Computed values

C8H7N3 in P21/c | r²SCAN+rVV10 | electron DOS mass m_de 6.2 m_0 | effective DOS N_c (T = 300 K) 3.8e+20 per cm³ | E_CB2 − E_CB1 0.00 eV | hole effective mass m_h* 7.8 m_0 | valence band DOS mass 11 m_0 | VB effective density of states at 300 K 8.9e+20 per cm³
Mo2Nb4Ta3 in P-3m1, at p = 6 GPa | PBEsol (remark: doubtful) | electronic density of states near the Fermi level (within about 0.2 eV) 0.944 states/eV per atom
L12 CrPd3 | PBEsol+DMFT | highest long-lived on-site d-electron moment in the paramagnetic (PM) phase 4.166 Bohr magnetons | largest instantaneous d-shell moment m_inst 4.282 Bohr magnetons
CoNiSi2Y in I-4m2 | r2SCAN | formation energy from the elements -0.82 eV/atom
AlGaN3Sc in Imm2 | PBEsol | a 2.999 Å | lattice parameter b 4.336 Å | c-axis lattice parameter 8.945 Å | ρ_calc 5.244 g/cc | mean nearest-neighbour distance 2.068 Å | shortest N–neighbor distance in the first coordination shell 2.033 Å
AlAs2In5P4 in P3m1 | PET-MAD-S 1.6 (machine-learned potential) | bulk modulus 59 GPa
Cs4FeO3 in P-1 | r²SCAN+U+rVV10 | number of electrons in occupied 5p states per Cs atom 5.9 | VBM-referenced center of mass of the occupied Cs 5p partial DOS -9.02 eV | number of electrons in occupied 3d states per Fe atom 6.1 | VBM-referenced center of mass of the occupied Fe 3d partial DOS -3.21 eV | number of electrons in occupied 2p states per O atom 5.3 | VBM-referenced center of mass of the occupied O 2p partial DOS -1.82 eV
Ni8SnZn2 in C2/m | r2SCAN | bulk modulus 184 GPa
Bi3NbO7 in P-1 | HSE06 (remark: without LO-TO splitting) | highest phonon wavenumber at q = 0 (without LO–TO splitting) 825 cm-1
AlGa7Ge4O20 in P2 | HSE06 | median optical excitation energy 12.49 eV
antimony sesquioxide (Sb2O3) in Fd-3m | r²SCAN+rVV10 | calculated direct band gap with SOC 3.56 eV [observed: Sb2O3 (Pccn): band gap = 3.32 eV (powder, UV-Vis diffuse reflectance)]
Mn7O12Si in I41/acd, 300 K | r²SCAN+U | a-axis lattice thermal conductivity of a single 100 nm grain 2.3 W m⁻¹ K⁻¹ | intragranular κ_lat along the b axis (grain size 100 nm) 2.3 W m⁻¹ K⁻¹ | lattice thermal conductivity along the c axis within a single 100 nm grain 2.5 W m⁻¹ K⁻¹
Tl2SnCl4F2 in C2/m | r²SCAN+rVV10 | valence-band separation E_v1 − E_v2 0.11 eV
CeCs2La2Se6 in C2/m | r²SCAN+rVV10 | formation energy from the elements -2.01 eV/atom
C10H11ClO4S in P21 | r²SCAN+rVV10 | mean Bader effective charge Q_B of C 0.12 e | mean Bader effective charge Q_B of H 0.09 e | mean Bader effective charge Q_B of O -1.29 e | mean Bader effective charge Q_B of S 3.23 e | mean Bader effective charge Q_B of Cl -0.27 e
GeLa2Se in P4/mmm | r²SCAN+rVV10 | modulus of rigidity 38.1 GPa | Young's modulus 96.0 GPa | Poisson's ratio σ 0.26 | ρ_calc 6.09 g/cc | bulk modulus B 66.6 GPa | universal anisotropy 1.4